Calculated properties

Crystal & Space group & Theory & Electronic band gap (r2SCANh hybrid meta-GGA) [eV] & ΔEg (smallest vertical gap minus band gap, r²SCANh) [eV] & expt. \\
\hline
CuSiO₃ (copper(II) metasilicate) & Pmma & r²SCANh & 3.27 & 0.43 & CuSiO3 (dehydrated dioptase, R-3): band gap = 3.52 eV (powder, 300 K, UV-VIS reflectance) \\